First-principles data

crystal; space group; system; method; remark; result; lab value
Hf5Al2C3; R-3m; -; r2SCAN; -; "average atomic volume at 300 K 15.90 Å³/atom; crystal density (300 K) 10.26 g cm⁻³; static-lattice bulk modulus 155 GPa; bulk modulus at 0 K 152 GPa; bulk modulus at 300 K 150 GPa; heat capacity C_p at 300 K 209 J/(mol K)"; -
trigonal Sr3STe2; P-3m1; -; r2SCAN; -; "lowest optical phonon frequency at Γ (imaginary shown as negative) 66.51 cm-1; directionally averaged linear coefficient of thermal expansion (CTE) at 300 K 14.78 ppm/K; linear thermal expansion coefficient perpendicular to the c axis at 300 K 15.35 ppm/K; linear thermal expansion coefficient parallel to the c axis at 300 K 13.63 ppm/K; Gruneisen gamma at 300 K 1.482; heat capacity at 300 K under constant pressure 148.44 J/(mol K)"; -
CuSn with 2/10 substitution of Cu atoms by Ni; -; -; r2SCAN; -; "ΔV/V on formation from the elements -6.29 %; enthalpy of formation -0.1026 eV/atom; formation energy relative to competing phases -0.0065 eV/atom"; -
C15 NbCr2; Fd-3m; -; PBEsol+DMFT; -; γ_el 11.247 mJ/(mol K²); -
tetragonal Mn2Ga3; P4/m; -; r2SCAN, harmonic, at constant volume; -; r²SCAN-calculated harmonic lattice heat capacity C_v at 298 K 118.5 J/(mol K); -
HfRe2; P63/mmc; -; r2SCAN; -; "energy above the hull (EAH) 0.0 meV/atom; cohesive energy 7.59 eV atom⁻¹; DOS at the Fermi level 0.67 per eV per atom; γ_band 4.74 mJ/(mol K²); density ρ 17.83 g cm⁻³; DFT+SOC formation energy -0.462 eV atom⁻¹"; Sommerfeld coefficient 11.04 mJ/(mol K²)
tetragonal PON; I41/a; -; first-order quasi-harmonic phonons in HSE06 (with r2SCAN's k-mesh correction); -; "coefficient of linear thermal expansion α_L at 300 K, averaged over directions (HSE06 hybrid functional) 4.7 ppm/K; mean linear thermal expansion coefficient from 300 to 1000 K calculated with HSE06 7.1 ppm/K; HSE06 Grüneisen parameter γ at 300 K 0.19; HSE06-calculated thermal pressure slope α_V·K_T at 300 K 0.26 MPa/K; B_Reuss at 300 K from HSE06 18.7 GPa; isobaric molar heat capacity at 300 K using the HSE06 hybrid functional 41.1 J/(mol K)"; PON (alloy, I-42d): bulk modulus 71 GPa (X-ray diffraction in a diamond anvil cell to 48 GPa)
SiO2; Ia-3d; -; r2SCAN, harmonic; -; "upper-to-lower edge frequency ratio of the lowest phonon band gap (r2SCAN, 1 if no gap) 1.06; ZPVE (r²SCAN) 104.9 meV/atom; r²SCAN-calculated S_vib at 298 K 44.1 J/(mol K)"; SiO2 (alpha, P3121): standard entropy 41.84 J/(mol K) (298 K)
GaB2As2Sb; I-4m2; -; PET-OMAD-S (machine-learned potential); -; "lowest optical phonon frequency at Γ (imaginary shown as negative) 88.85 cm-1; directionally averaged linear coefficient of thermal expansion (CTE) at 300 K 5.086 ppm/K; Gruneisen gamma at 300 K 0.756; heat capacity at 300 K under constant pressure 122.34 J/(mol K); 298.15 K entropy 145.32 J/(mol K)"; -
tetragonal Hf6MoPd; I4/mmm; -; r2SCAN; -; "energy above the hull (EAH) 80 meV/atom; cohesive energy 6.13 eV atom⁻¹; DOS at the Fermi level 1.12 per eV per atom; γ_band 21.20 mJ/(mol K²); density ρ 13.15 g cm⁻³; DFT+SOC formation energy -0.149 eV atom⁻¹"; -
monoclinic CoCuAu2In2; C2/m; -; PBEsol+DMFT; -; γ_el 4.812 mJ/(mol K²); -
CaSiP2; P41212; -; a learned potential, harmonic, on a structure that the potential relaxed and DFT didn't; -; "upper edge divided by lower edge of the lowest-frequency gap in the phonon spectrum computed with a machine-learning force field (1 without a gap) 1.1; vibrational zero-point energy calculated with a machine learning force field 49.5 meV/atom; vibrational entropy at 298 K from a machine-learning potential 98.0 J/(mol K)"; -
MnPt6Ge; P4/mmm; -; r2SCAN; -; "energy above the hull (EAH) 52 meV/atom; cohesive energy 5.52 eV atom⁻¹; DOS at the Fermi level 0.67 per eV per atom; γ_band 12.72 mJ/(mol K²); density ρ 17.84 g cm⁻³; DFT+SOC formation energy -0.343 eV atom⁻¹"; -
hexagonal Y3FeMg5; P-62m; lattice fixed to that of Y3FeIn5; PBEsol+DMFT; -; γ_el 87.444 mJ/(mol K²); -
ilmenite NaBiO3; R-3; -; r2SCAN+U, quasi-harmonic to first order, at constant pressure, with the electrons' part, if any; -; C_p(300 K) from r2SCAN+U 103.5 J/(mol K); -
orthorhombic SrCuCrS3; Cmcm; -; r2SCAN; -; "heat capacity at constant volume (50 K) 34.8 J/(mol K); heat capacity at constant volume (100 K) 83.4 J/(mol K); heat capacity at constant volume (200 K) 125.4 J/(mol K); heat capacity at constant volume (298 K) 138.0 J/(mol K); heat capacity at constant volume (600 K) 146.4 J/(mol K); heat capacity at constant volume (1000 K) 148.8 J/(mol K)"; -
cubic TiTe2; Fd-3m; -; PBEsol+DMFT; -; γ_el 1.764 mJ/(mol K²); -
tetragonal VO2; I41/amd; -; PBEsol+DMFT; -; γ_el 37.02 mJ/(mol K²); -
CaCu2Si; Cmcm; -; r2SCAN; -; "energy above the hull (EAH) 51 meV/atom; cohesive energy 3.93 eV atom⁻¹; DOS at the Fermi level 0.41 per eV per atom; γ_band 3.84 mJ/(mol K²); density ρ 4.62 g cm⁻³"; -
monoclinic Y2CrO6; C2/c; -; r2SCAN; -; "heat capacity at constant volume (50 K) 28.8 J/(mol K); heat capacity at constant volume (100 K) 77.4 J/(mol K); heat capacity at constant volume (200 K) 139.5 J/(mol K); heat capacity at constant volume (298 K) 170.1 J/(mol K); heat capacity at constant volume (600 K) 205.2 J/(mol K); heat capacity at constant volume (1000 K) 216.9 J/(mol K)"; -
HfAg2Zn9; R-3m; -; r2SCAN; -; "energy above the hull (EAH) 66 meV/atom; cohesive energy 2.17 eV atom⁻¹; DOS at the Fermi level 0.30 per eV per atom; γ_band 8.4 mJ/(mol K²); density ρ 8.98 g cm⁻³; DFT+SOC formation energy -0.058 eV atom⁻¹"; -
tetragonal Mn4Al3; I4/mmm; -; PBEsol+DMFT; -; γ_el 22.561 mJ/(mol K²); -
antiperovskite Ca3SnO; -; -; r2SCAN; -; "average atomic volume at 300 K 22.71 Å³/atom; crystal density (300 K) 3.73 g cm⁻³; static-lattice bulk modulus 60 GPa; bulk modulus at 0 K 59 GPa; bulk modulus at 300 K 57 GPa; heat capacity C_p at 300 K 117.5 J/(mol K)"; volume 22.59 Å³/atom (diffraction)
orthorhombic VMo11; Immm; -; r2SCAN; -; "energy above the hull (EAH) 0.0 meV/atom; cohesive energy 5.59 eV atom⁻¹; DOS at the Fermi level 0.50 per eV per atom; γ_band 14.2 mJ/(mol K²); density ρ 9.92 g cm⁻³"; -
hexagonal LaHg2; P6/mmm; -; r2SCAN; -; "energy above the hull (EAH) 0.0 meV/atom; cohesive energy 2.20 eV atom⁻¹; DOS at the Fermi level 0.69 per eV per atom; γ_band 4.89 mJ/(mol K²); density ρ 11.27 g cm⁻³; DFT+SOC formation energy -0.659 eV atom⁻¹"; -
C49 TiSi2; Cmcm; -; r2SCAN; -; "energy above the hull (EAH) 0.0 meV/atom; cohesive energy 5.22 eV atom⁻¹; DOS at the Fermi level 0.24 per eV per atom; γ_band 1.71 mJ/(mol K²); density ρ 4.07 g cm⁻³"; "density 3.9 g/cm³ (C49); TiSi2 (Fddd): Sommerfeld coefficient 3.36 mJ/(mol K²) (from 1.6 to 22 K, from the heat capacity, on a single crystal)"
orthorhombic Ba2Ni3Si5; Ibam; -; r2SCAN; -; "energy above the hull (EAH) 120 meV/atom; cohesive energy 4.57 eV atom⁻¹; DOS at the Fermi level 0.40 per eV per atom; γ_band 9.4 mJ/(mol K²); density ρ 4.93 g cm⁻³"; -
orthorhombic NiCu6Sn; Pmmn; -; PET-MAD, harmonic, on a structure that the potential relaxed and DFT didn't; -; "upper edge divided by lower edge of the lowest-frequency gap in the phonon spectrum computed with a machine-learning force field (1 without a gap) 1; vibrational zero-point energy calculated with a machine learning force field 30.5 meV/atom; vibrational entropy at 298 K from a machine-learning potential 263.2 J/(mol K)"; -
cubic LiRuGa2; Fm-3m; -; PBEsol+DMFT; -; γ_el 4.232 mJ/(mol K²); -
tetragonal FeRh4Zn2Ga; P4/mmm; -; r2SCAN; -; "energy above the hull (EAH) 12 meV/atom; cohesive energy 4.55 eV atom⁻¹; DOS at the Fermi level 0.33 per eV per atom; γ_band 6.24 mJ/(mol K²); density ρ 10.42 g cm⁻³"; -
orthorhombic AuCu2; Immm; -; PBEsol; -; "lowest optical phonon frequency at Γ (imaginary shown as negative) 114.5 cm-1; directionally averaged linear coefficient of thermal expansion (CTE) at 300 K 14.04 ppm/K; Gruneisen gamma at 300 K 2.361; heat capacity at 300 K under constant pressure 74.52 J/(mol K); 298.15 K entropy 112.56 J/(mol K)"; -
Nb6InGa; Pm-3; -; PBEsol+DMFT; doubtful: the cell's symmetry or starting geometry may have kept it from a lower structure; γ_el 41.512 mJ/(mol K²); -